CaBe(CO3)2 in C2 by r2SCAN+rVV10 => magnetization M 0.00 μB per atom
TbNbRu2 in Fm-3m by r²SCAN (remark: 4f levels left out) => theoretical band gap Eg 0.00 eV
LiMnWCl6 in R3 by r2SCAN+U => ρ_calc 3.59 g/cm3, E_compound − E_competing phases -8 meV/atom
LaAg2In in Fm-3m by PBE => cell volume per atom 23.8 Å3/atom; vs measured: volume 22.90 Å³/atom (diffraction)
CaIrSi3 in I4mm by PBEsol => cell volume per atom 17.1 Å3/atom
Mg2Si (magnesium silicide) in Fm-3m by PET-MAD-S 1.6 (machine-learned potential) => cell volume per atom 21.1 Å3/atom; vs measured: volume 21.22 Å³/atom (diffraction)
PtSnO2 in R-3m by PBEsol => cell volume per atom 14.5 Å3/atom
ordered Cd0.5Zn0.5Cl2 in P2/m, atomically thin sheet, 2 monolayers by PET-OMat-S+D3(BJ) (machine-learned potential) => cleaving energy 0.20 J/m²
RbLuF4 in P21/m by r²SCAN => cell volume per atom 14.5 Å3/atom
ReAl in P4/nmm, without spin polarization by r²SCAN => enthalpy of formation -0.36 eV/atom
YAuO3 in Pnma by r²SCAN => magnetization M 0.00 μB per atom
Li2Mn3Te2O12 in R-3 by r²SCAN => ρ_calc 5.14 g/cm3, E_compound − E_competing phases 23 meV/atom, cohesive energy (E_coh) 4.45 eV/atom
LiZr3N4 in Pm-3m by r²SCAN => cell volume per atom 11.4 Å3/atom
Cu2TaNbSe4 in P3m1 by r2SCAN+rVV10 => magnetization M 0.00 μB per atom
Na2Mg7C18Cl16 in P-3m1 by r2SCAN+rVV10 => theoretical direct gap Eg^dir 0.11 eV
Ge3Hf3N8 in R-3m by PET-OMAD-S+D3(BJ) (machine-learned potential) => bulk modulus 223 GPa
AlBNAs in R3m, at 6 GPa by PBEsol => min. optical phonon freq. at Γ (imag. as negative) 147.2 cm⁻¹
NbOF3 (niobium oxytrifluoride) in Cmcm by r2SCAN+rVV10 => εs 62.7
YSnF7 in Imm2 by r²SCAN => cell volume per atom 15.4 Å3/atom; vs measured: YSnF7 (P21): volume 14.43 Å³/atom (293 K, diffraction)
CdAs2 in I4122 by r2SCAN+rVV10 => average effective mass of the heavier carrier 0.44 m_0
KTiF3 in R-3m by r2SCAN+U => theoretical direct gap Eg^dir 1.65 eV
Ba3SrI8 in I4/mmm by HSE06 => theoretical direct gap Eg^dir 4.16 eV
LiSn3 in R-3m by r2SCAN, quasi-harmonic to first order => mean linear thermal expansion coefficient at 300 K from r2SCAN 11.9 ppm/°C, r2SCAN average linear TEC in the range 300–1000 K 12.6 ppm/°C, thermodynamic Gruneisen parameter γth at T = 300 K from the r2SCAN meta-GGA 0.98, (∂P/∂T)_V at 300 K (r2SCAN) 1.29 MPa/K
rock-salt lithium chloride in Fm-3m, +1.5% biaxial strain parallel to (110) by PBEsol (remark: without LO-TO splitting) => top zone-centre optical mode 203 cm⁻¹; vs measured: LiCl (Fm-3m): highest zone-centre phonon 201 cm⁻¹ (film, far-infrared transmission)